First-principles data

Task: estimate the DFT-r2SCAN result for CaLaGaO4 (Pnma) (600 K).
Answer: ω at 50% κph accumulation 54 1/cm and ω at 90% κph accumulation 158 1/cm

Q: What does revPBE give for GdAgGe (P-62m)?
A: The a is 7.295 Å and the lattice constant c is 4.294 Å.
Experimentally, it has a = 7.17, c = 4.241 Å (hexagonal ZrNiAl-type, single crystal, 300 K, powder XRD).

Q: What does DFT-r2SCAN give for TaFe2Ir (P4/mmm)?
A: The Ta 5d PDOS at EF (states/eV/Ta atom) is 0.43, the Fe 3d PDOS at EF (states/eV/Fe atom) is 0.71 and the Ir 5d PDOS at EF (states/eV/Ir atom) is 0.28.

Task: estimate the r2SCAN+rVV10 result for RbSbSeS (P-1).
Answer: selenium 4p band centre (filled states only, valence band top at zero) -1.69 eV, n(S 3p) per atom summed over filled states 4.8 and sulfur 3p band centre (filled states only, valence band top at zero) -2.02 eV

Q: What does DFT-PBEsol give for Ca2PtN2 (I4/mmm)?
A: The density of electronic states g(E) within roughly 0.2 eV on either side of the Fermi level is 0.756 states/eV per atom, the VRH shear modulus G is 52.38 GPa, the aggregate Young's modulus Y (VRH) is 132.7 GPa, the elastic modulus C11 is 131.9 GPa, the elastic modulus C12 is 64.31 GPa and the elastic modulus C13 is 54.77 GPa.

Q: What does HSE06 + spin-orbit coupling give for holes in BaCa2(AsO4)2 (R-3) (remark: The holes are so heavy that they may hop rather than move in bands, which the calculation assumes)?
A: The thermopower S with 1e+18 carriers/cm³ at 600 K is 863 μV/K, the thermopower S with 1e+19 carriers/cm³ at 600 K is 665 μV/K, the thermopower S with 1e+20 carriers/cm³ at 600 K is 466 μV/K and the thermopower S with 1e+21 carriers/cm³ at 600 K is 268 μV/K.

Q: What does DFT-r2SCAN give for La3CoGa5 (P-62m)?
A: The modulus of the cobalt nuclear quadrupole coupling e²Qq/h is 19.1 MHz and the highest nuclear quadrupole resonance frequency of cobalt is 4.10 MHz.

Task: estimate the DFT-r2SCAN result for Sc10C3Sb4 (I4/mmm).
Answer: reflection dip wavelength λ_dip 660 nm and minimum reflectance of the dip 29 %